Calculated properties

With hybrid DFT (HSE06), we obtain for SrZn4Ge3 (P4/mmm) a DOS within ~0.2 eV of EF of 0.134 states/eV per atom, a shear modulus (VRH average) of 33.73 GPa, a Hill-averaged Young's modulus of 85.86 GPa, an elastic stiffness c11 of 99.74 GPa, an elastic stiffness c12 of 41.08 GPa and an elastic stiffness c13 of 46.32 GPa.
Calculations on KNaAl2O(AsO4)2 (Pnma) (at 300 K) with DFT (r2SCAN) yield a median heat-carrier speed of 2.0 km s⁻¹ and a median relaxation time τ of the heat carriers of 0.70 ps.
With Boltzmann equation in PET-MAD, on a structure that the potential relaxed and DFT didn't, with Si's mass set to 216, we obtain for Be6SiS8 (P-42m) (temperature: 300, mass of: Si, mass: 216.0) a relative coherence contribution to the lattice thermal conductivity at room temperature (BTE, machine-learned potential, mass of one element modified) of 0.58 %, a MLP-BTE ratio of four-phonon to total scattering for heat-conducting modes at room temperature, with the mass of one atomic species altered of 3.0 %, a Λ50 at room temperature (phonon BTE, MLIP, mass of one element changed) of 245.9 nm, a lattice thermal conductivity along the a axis at room temperature from the Boltzmann transport equation using a machine learning interatomic potential, with the mass of one element altered of 31.09 W/(m·K), a BTE-calculated LTC along the b axis at room temperature using a machine-learned force field with one element assigned a different mass of 31.09 W/(m·K) and a c-axis lattice thermal conductivity κl at room temperature from Boltzmann transport with a machine-learning force field (MLFF) and a modified mass for one atomic species of 20.77 W/(m·K).
With hybrid DFT (HSE06), we obtain for Tl3PaPu3Se8 (R-3m) a calculated smallest direct band-gap energy Eg,dir of 2.01 eV.
Calculations on Zr5As3O (10-11) (P63/mcm) with DFT (PBEsol) yield a surface energy γ of 1.55 J/m².
Calculations on the (010) surface of HgZn4S2Te3 (Cm) (6.2 Å film) with vdW-DF3-opt1 (remark: doubtful: it includes the strain energy of another functional's geometry) yield a surface energy γ of 0.39 J/m².
Calculations on rutile-like CoC4N6 with r2SCAN shifted to the HSE06 gap yield a zero-frequency electronic refractive index of 1.72, a high-frequency dielectric constant of 2.95, a real part of the complex refractive index at 589 nm of 1.75, a zero-frequency electronic birefringence Δn(0) of 0.496, an optical birefringence at 589 nm of 0.524 and a reciprocal dispersive power of 35.
Calculations on Sr3P4O13 (P-1) with DFT (r2SCAN) yield a mean atomic volume of 13.5 A^3/atom. In experiments on Sr3P4O13 (P-1), the volume is 13.49 Å³/atom (diffraction).
Calculations on Eu6TaO12 (R-3) with DFT (r2SCAN) yield a formation energy of -3.14 eV per atom.
Calculations on YBiO4 (I41/a) with DFT (r2SCAN) (remark: elastically unstable) yield an elastic constant C16 of 42.4 GPa.
Calculations on FeNi4Al5 (P4/mmm) with DFT (r2SCAN) yield a logarithmic volume derivative of the magnetic moment of 1.98 and a bulk modulus (K) of 157 GPa.
Calculations on Y3Mg3Rh2Ir (P-62m) with DFT (r2SCAN) yield an elastic constant C11 of 131 GPa, an elastic constant C12 of 61.7 GPa, an elastic constant C13 of 74.0 GPa, an elastic constant C33 of 126 GPa and an elastic constant C44 of 47.4 GPa.
Calculations on MgLi2SnSe4 (I-4) with hybrid DFT (HSE06) yield a formation energy of -1.07 eV per atom.
Calculations on LiAlSe2 (R-3m) with PET-OMat-S (machine-learned potential) yield a mean atomic volume of 19.1 A^3/atom.
With r2SCAN+D3(BJ), we obtain for a sheet of BiSbSe2Te (R3m) (1 layer) a cleavage energy of 0.33 J/m².
With r2SCAN + spin-orbit coupling, we obtain for RbTi2Cl6 (C2/m) a Ti orbital magnetic moment (spin quantization axis along b) of -0.018 μ_B and a Ti orbital moment for magnetization along [1 0 −0.51] of -0.022 μ_B.
With DFT (r2SCAN), we obtain for HfTiN (010) (Cmmm) (outermost layer Ti2N2, subsurface Hf and, on the other side, outermost layer Hf, subsurface Hf) an average surface energy of the two slab faces of 2.39 J/m² and a mean surface stress (fxx + fyy)/2 (tension positive) of 3.0 N/m.
With r2SCAN+rVV10, we obtain for the cubic TaN(100)/CaCN2(11-20) interface (remark: this method failed a lab check: work of separation) a work of separation W_sep of 1.07 J/m².
Calculations on Pd2Si(0001) on a Ca2SnO4(010) substrate with r2SCAN+rVV10 with HSE06 band edges (remark: this method failed a lab check: a barrier's change between two metals on one substrate) yield a Schottky barrier Φn of 1.55 eV and a Schottky barrier Φp of 2.93 eV.
Calculations on Ag3PdCl7 (Cm) with r2SCAN+rVV10 yield a formation energy of -0.61 eV per atom.
With r2SCAN+rVV10, we obtain for AlWO5 (P-1) a formation energy of -2.46 eV per atom.
With DFT (r2SCAN), we obtain for a small electron polaron in MgP2 (P43212) (remark: no self-trapped carrier was found) an energy gain upon self-trapping of 0.00 eV.
Calculations on SrHfSi2O7 (C2) with hybrid DFT (HSE06) yield a calculated smallest direct band-gap energy Eg,dir of 6.86 eV, a calculated band gap with SOC of 6.86 eV and a calculated spin-orbit-corrected direct band-gap energy of 6.86 eV.
Calculations on Rb2CuScBr6 (Fm-3m) with r2SCAN+rVV10 yield a number of electrons in occupied 4p states per Rb atom of 6.0, a mean energy of the filled rubidium 4p states measured from the valence band edge of -10.83 eV, a number of electrons in occupied 3d states per Cu atom of 9.9, a mean energy of the filled copper 3d states measured from the valence band edge of -0.63 eV, a number of electrons in occupied 3d states per Sc atom of 1.6 and a number of electrons in occupied 4p states per Br atom of 5.6.
Calculations on BaSiF (R-3m) with hybrid DFT (HSE06) yield a calculated band-gap energy of 0.39 eV.
With r2SCAN with HSE06 band edges, we obtain for Mg on the Al site in sillimanite (Al2SiO5) (Pnma) (site 4a at 0 0 0, in the growth that favours it most) (remark: further charges may be stable) a formation energy (charge 0, Fermi level at VBM) of 1.45 eV and a formation energy (charge -1, Fermi level at VBM) of 3.53 eV.
Calculations on In4AsSe3 (I4/mmm) with r2SCAN+rVV10 yield a shear modulus μ of 27.8 GPa, an elastic modulus (E) of 73.2 GPa, a Poisson ratio of 0.31, a crystal density of 6.66 g/cm^3, a bulk modulus (K) of 65.6 GPa and a universal anisotropy of 0.18.
Calculations on Ca2EuRuO6 (Pc) with DFT (r2SCAN) yield an electron m* at 3° relative to the a axis of 9.7 m_0 and an electron effective mass me* at 3° from the (001) normal of 43 m_0.
With hybrid DFT (HSE06), we obtain for a Ga vacancy defect in BaNdGaO4 (P212121) (remark: 4f levels left out) a transition level ε(−/+) measured from the VBM of 1.68 eV, a transition level ε(−/+) measured down from the CBM of 3.80 eV, a transition level ε(3−/−) measured from the VBM of 1.79 eV and a transition level ε(3−/−) measured down from the CBM of 3.68 eV.
With DFT (r2SCAN), we obtain for Ta4AlC3 MAX phase (10-10) (remark: on (10−10), N next to Ta, H to Al and Ta) an EFS(NH3 dissociation, adjacent fragments, r²SCAN) of -1.26 eV.
Calculations on Sr6SeSTe4 (C2/m) with DFT (PBEsol) yield an incompressibility of 39 GPa.
Calculations on holes in 4H-ZnS (P63mc) with r2SCAN + spin-orbit coupling yield a Seebeck coefficient (1e+18 cm⁻³ doping, 900 K) of 721 μV/K, a Seebeck coefficient (1e+19 cm⁻³ doping, 900 K) of 523 μV/K, a Seebeck coefficient (1e+20 cm⁻³ doping, 900 K) of 327 μV/K and a Seebeck coefficient (1e+21 cm⁻³ doping, 900 K) of 146 μV/K.